Within r2SCAN+D4, P2Te3O14 (R-3m, No. 166) is found to have a shear modulus of 39 GPa and a Young's modulus of 92 GPa. CsGdCdTe3 (Cmcm, No. 63) was studied in r2SCAN+rVV10, where its shear modulus equals 14.0 GPa, its Young's modulus equals 34.5 GPa, its Poisson ratio equals 0.23, its density equals 5.83 g/cm³, its hydrostatic bulk modulus equals 20.2 GPa and its universal anisotropy index equals 1.0. Experiment gives it a density of 5.829 g/cm³ (orthorhombic, calculated from X-ray cell). Be3CoS4 (I-42m, No. 121) was studied in r2SCAN meta-GGA, where its shear modulus equals 56 GPa and its Young's modulus equals 140 GPa. Within r2SCAN meta-GGA, Ho (Fm-3m) is found to have a shear modulus of 21.9 GPa, a Young's modulus of 55.8 GPa, a Poisson ratio of 0.27, a density of 8.86 g/cm³, a hydrostatic bulk modulus of 40.6 GPa and a universal anisotropy index of 1.2. Experimentally, Ho (P63/mmc) has a Young's modulus of 64.8 GPa (CRC handbook value) and a bulk modulus of 41 GPa (polycrystal, 298 K). Experimentally, Ho (hcp, P63/mmc) has a Poisson's ratio of 0.255 and a density of 8.8 g/cm³. Experimentally, Ho (hexagonal, P63/mmc) has a shear modulus of 26.3 GPa. Ba4Mn4SbO3(PO4)(P2O7)3 (P1, No. 1) was studied in r2SCAN+U, where its shear modulus equals 28 GPa and its Young's modulus equals 72 GPa. La2AgAu3Si4 (P-4m2) was studied in r2SCAN meta-GGA, where its shear modulus equals 44.6 GPa, its Young's modulus equals 118 GPa, its Poisson ratio equals 0.32, its density equals 9.14 g/cm³, its hydrostatic bulk modulus equals 111 GPa and its universal anisotropy index equals 0.20. BaP2TeO8 (C2/m, No. 12) was studied in r2SCAN meta-GGA, where its shear modulus equals 29.8 GPa, its Young's modulus equals 75.9 GPa, its Poisson ratio equals 0.27, its density equals 4.21 g/cm³, its hydrostatic bulk modulus equals 47.1 GPa and its universal anisotropy index equals 1.6. NaInGe (P4/nmm, No. 129) was studied in r2SCAN meta-GGA, where its shear modulus equals 13 GPa and its Young's modulus equals 35 GPa. Within r2SCAN meta-GGA, Nb2Fe3Co (R-3m, No. 166) is found to have a shear modulus of 91.0 GPa, a Young's modulus of 233 GPa, a Poisson ratio of 0.28, a density of 8.38 g/cm³, a hydrostatic bulk modulus of 177 GPa and a universal anisotropy index of 0.07. Al2WSiON4 (P3m1, No. 156) was studied in r2SCAN meta-GGA, where its shear modulus equals 70 GPa and its Young's modulus equals 177 GPa. Within r2SCAN+U, Ba4MnRuO8 (Cmmm) is found to have a shear modulus of 33.9 GPa, a Young's modulus of 92.0 GPa, a Poisson ratio of 0.36, a density of 6.40 g/cm³, a hydrostatic bulk modulus of 106 GPa and a universal anisotropy index of 4.2. Within r2SCAN meta-GGA, NbSb2 (C2/m, No. 12) is found to have a shear modulus of 74.4 GPa, a Young's modulus of 180 GPa, a Poisson ratio of 0.21, a density of 8.13 g/cm³, a hydrostatic bulk modulus of 102 GPa and a universal anisotropy index of 0.38. Experiment gives it a density of 8.22 g/cm³ (monoclinic). Nb6NiCu (Pm-3, No. 200) was studied in r2SCAN meta-GGA, where its shear modulus equals 78 GPa and its Young's modulus equals 206 GPa. CsRb2YNb2O8 (P-3m1, No. 164) was studied in r2SCAN meta-GGA, where its shear modulus equals 27 GPa and its Young's modulus equals 68 GPa. Within r2SCAN meta-GGA, Na2Ag3MgTe4 (P-3m1, No. 164) is found to have a shear modulus of 9 GPa and a Young's modulus of 26 GPa. Within r2SCAN meta-GGA, BaSr2 (Cmcm, No. 63) is found to have a shear modulus of 7.0 GPa, a Young's modulus of 17.2 GPa, a Poisson ratio of 0.24, a density of 2.90 g/cm³, a hydrostatic bulk modulus of 10.8 GPa and a universal anisotropy index of 0.29.